First-principles data

RbCuPaTe$_{4}$ [P2$_{1}$/m] was studied in r²SCAN+rVV10, where its V/N equals 32 Å³ per atom.

Within EAM (force field), Fe4PtNi [P6/mmm] (-1% biaxial strain in the (0001) plane) is found to have a V/N of 11 Å³ per atom.

Experimentally, unstrained TaNO (P21/c) has a volume of 10.76 Å³/atom (diffraction). Within DFT (PBEsol), TaNO [I4$_{1}$md] (-3% biaxial strain parallel to (001)) is found to have a V/N of 13 Å³ per atom.

Within DFT (PBEsol), CaRu2S5O [Cm] is found to have a V/N of 16 Å³ per atom.

As$_{3}$TeS$_{2}$ [P$\bar{3}$m1] was studied in r²SCAN+D3(BJ), where its V/N equals 23 Å³ per atom.

Measurements on Mn2P2O7 (C2/m) find a volume of 11.45 Å³/atom (diffraction). thortveitite-type manganese pyrophosphate [C2/m] was studied in DFT (r2SCAN), where its V/N equals 11 Å³ per atom.

UY<sub>2</sub>K<sub>3</sub>S<sub>6</sub> [C2/m] was studied in r²SCAN+rVV10, where its V/N equals 26 Å³ per atom.

Within DFT (r2SCAN), BaRhSnGe$_{2}$ [I4mm] is found to have a V/N of 23 Å³ per atom.

In experiments on TiTe (P63/mmc), the volume is 20.34 Å³/atom (diffraction). Within DFT (r2SCAN), titanium monotelluride (TiTe) [P$\bar{6}$m2] is found to have a V/N of 21 Å³ per atom.

Within DFT (r2SCAN), TaNb$_{2}$Sn [P4$_{2}$/mmc] is found to have a V/N of 19 Å³ per atom.

Ti$_{2}$CAs [P6$_{3}$/mmc] was studied in HISS, where its V/N equals 13 Å³ per atom.

Within DFT (r2SCAN), CaLa2Mg2 [Cmcm] is found to have a V/N of 33 Å³ per atom.

Within DFT (r2SCAN), Ca$_{7}$IrN$_{6}$ [Ibam] is found to have a V/N of 16 Å³ per atom.

Experiment gives CsSnI3 (Pnma) a volume of 43.59 Å³/atom (300 K, diffraction). cesium tin iodide (CsSnI$_{3}$) [I4/mcm] was studied in DFT-LDA, where its V/N equals 44 Å³ per atom.

BeSrCaFeO6 [F-43m] was studied in DFT (PBEsol), where its V/N equals 12 Å³ per atom.

Hf$_{2}$Zr$_{2}$Al$_{3}$ [P6/mmm] was studied in DFT (r2SCAN), where its V/N equals 19 Å³ per atom.